DFT results

K2OsBr6 [Fm-3m], +2% uniaxial strain along [111] by PBEsol => calculated band gap 0.00 eV
wolframite InTaO4 by LDA => calculated band gap 3.74 eV
Au2Zn3 [No. 43], (100) slab, 6.9 Å slab by r2SCAN+D4 => calculated band gap 0.00 eV
LaOs2Zn2C [P4/mmm] by r2SCAN => calculated band gap 0.00 eV
monoclinic SrAl2O4 by GW (G0W0@r2SCAN) => calculated band gap 7.33 eV [observed: optical gap 6.5 eV (onset of fundamental absorption in VUV spectra)]
hexagonal ReB2 [No. 194] by r2SCAN => calculated band gap 0.00 eV
CoPS3 [No. 12] by r2SCAN+D4 => calculated band gap 0.86 eV
ordered Sr0.75Ca0.25Se [No. 65] by GW (G0W0@r2SCAN) => calculated band gap 3.96 eV
NaBa4Sb3O12 [Im-3m] by HSE06, corrected for spin-orbit coupling => calculated band gap 3.69 eV
LiDyTe2 [No. 164] by HSE06 (remark: 4f levels left out) => calculated band gap 1.48 eV
CaRh2Sn2 [No. 139] by HSE06 => calculated band gap 0.00 eV
Y4MnGa12 [No. 229] by r2SCAN => calculated band gap 0.00 eV
Zr7PtSi8 [Cm] by TM => calculated band gap 0.00 eV
perovskite KVF3 [No. 221] by r2SCAN+U => calculated band gap 2.79 eV
Ba4SrCaN2Bi2 [No. 65] by B1WC => calculated band gap 0.21 eV
ZnTe [No. 216], sheared by +2.25% between the [110] and [001] axes by DD-r2SCANH => calculated band gap 2.31 eV [observed: unstrained ZnTe (F-43m): band gap 2.39 eV (2 K)]